{"formula": "6H-SiC", "sg": "P63mc", "case": "+1.6% uniaxial strain along [0001]", "xc": "PBEsol", "lattice constant a [Å]": 3.076, "lattice constant c [Å]": 15.36, "density [g/cm³]": 3.174, "mean distance to the nearest neighbour [Å]": 1.890, "shortest distance from C to its first shell of neighbours [Å]": 1.889, "longest distance from C to its first shell of neighbours [Å]": 1.917, "lab value": "unstrained SiC (6H, P63mc): a = 3.081, c = 15.079 Å (300 K), density = 3.22 g/cm³ (ceramic, 298 K, hot-pressed SiC-N grade, minor sintering additives, about 0.6 wt% O)"}
{"formula": "monoclinic AlIn4As3Sb2", "sg": "Cm", "xc": "PBE", "volume [Å³ per atom]": 31.1}
{"formula": "LiYSi", "sg": "P63/mmc", "xc": "r2SCAN", "volume [Å³ per atom]": 19.8}
{"formula": "rhombohedral holmium(III) hydroxide (Ho(OH)3)", "sg": "R3", "xc": "HSE06", "remark": "4f levels left out", "calculated band gap [eV]": 5.81}
{"formula": "tetragonal Ta4AsSe", "sg": "P4mm", "xc": "r2SCAN", "formation energy [eV per atom]": -0.48}
{"formula": "tetragonal LuNd2O4Br", "sg": "P4/nbm", "xc": "PBE", "formation energy [eV per atom]": -3.04}
{"formula": "trigonal PbSiP", "sg": "P-3m1", "xc": "optB86b-vdW", "formation energy [eV per atom]": -0.06}
{"formula": "tetragonal BaFrP", "sg": "P4/nmm", "xc": "HSE06", "calculated band gap [eV]": 1.41}
{"formula": "Ca2Y2BeN4", "sg": "I4/mmm", "xc": "r2SCAN", "density [g/cm³]": 4.14, "energy above competing phases [meV/atom]": 23, "cohesive energy [eV/atom]": 5.41}
{"formula": "layered LiRhO2", "sg": "R-3m", "case": "temperature: 300", "xc": "r2SCAN", "lattice thermal conductivity in its best direction at 300 K by the Boltzmann equation in r2SCAN [W/(m K)]": 8.10, "mean lattice thermal conductivity with one isotope of each element at 300 K by the Boltzmann equation in r2SCAN [W/(m K)]": 6.35, "share of the heat-carrying phonons' scattering that is by four-phonon collisions at 300 K by the Boltzmann equation in r2SCAN [%]": 32, "free path beyond which half of the heat is carried at 300 K by the Boltzmann equation in r2SCAN [nm]": 7.8}
{"formula": "rocksalt tin monotelluride", "sg": "Fm-3m", "case": "external pressure of 6 GPa", "xc": "r2SCAN", "volume [Å³ per atom]": 29.0, "lab value": "SnTe (Fm-3m) at ambient pressure: volume = 31.45 Å³/atom (diffraction)"}
{"formula": "tetragonal cadmium diarsenide (CdAs2)", "sg": "I4_122", "xc": "r²SCAN+rVV10", "density [g/cm³]": 5.83, "energy above competing phases [meV/atom]": -25, "cohesive energy [eV/atom]": 2.62, "lab value": "density = 5.64 g/cm³ (tetragonal)"}
{"formula": "tetragonal AgNa5Te3", "sg": "I-4m2", "xc": "r²SCAN+rVV10", "density [g/cm³]": 3.76, "energy above competing phases [meV/atom]": 40, "cohesive energy [eV/atom]": 2.73}
{"formula": "monoclinic CuBiO2", "sg": "P2_1/m", "case": "H_i defect", "xc": "r²SCAN+rVV10, against HSE06's band edges", "defect's deepest level, from the nearer band edge [eV]": 0.26, "defect's donor level, below the conduction-band bottom [eV]": 0.26, "interstitial hydrogen's acceptor level above the valence-band top [eV]": 1.57}
{"formula": "Bi2UO6", "sg": "P-3m1", "xc": "r²SCAN+rVV10", "magnetic moment [μB per atom]": 0.00}
{"formula": "rhombohedral Sn2Ni2TiSc", "sg": "R3m", "xc": "r2SCAN", "formation energy [eV per atom]": -0.61}
{"formula": "cubic AlIr2Mg", "sg": "Fm-3m", "xc": "r2SCAN", "phonon-limited resistivity at 300 K along the best direction in r2SCAN [μΩ cm]": 2.11, "ratio of the highest to the lowest resistivity by direction in r2SCAN": 1, "phonon-limited resistivity at 77 K by Ziman's formula [μΩ cm]": 0.33, "rise of the phonon-limited resistivity with temperature at 300 K in r2SCAN [% per K]": 0.37, "Drude lifetime of the electrons at 300 K in r2SCAN [fs]": 43.0, "plasma energy in r2SCAN [eV]": 7.34}
{"formula": "tetragonal SnHfSi2O8", "sg": "I-4m2", "case": "at the lattice parameters of HfGeSi2O8", "xc": "r2SCAN", "hole mass (harmonic mean over directions) [m_e]": 1.934}
{"formula": "beta-TaNO(001) surface", "case": "t_film = 10.2 Å", "xc": "PBE", "surface electron affinity [eV]": 5.05}
{"formula": "tetragonal ThLa2Te3(001) surface", "sg": "I4/mmm", "xc": "r²SCAN+rVV10", "surface energy [J/m²]": 0.50}
{"formula": "δ-Al3Pd2", "xc": "PBEsol", "lowest optical phonon at the zone centre (negative if imaginary) [cm⁻¹]": 147.1}
{"formula": "tetragonal Ir2BaBP", "sg": "I4mm", "xc": "r2SCAN", "energy above competing phases [meV/atom]": -6, "states at Fermi level [per eV per atom]": 0.23}
{"formula": "orthorhombic Mg2NiO5B", "sg": "Pbam", "xc": "r²SCAN+U", "density [g/cm³]": 3.99}
{"formula": "double perovskite MnNiTb2O6", "xc": "r²SCAN+U", "density [g/cm³]": 8.03, "energy above competing phases [meV/atom]": -49}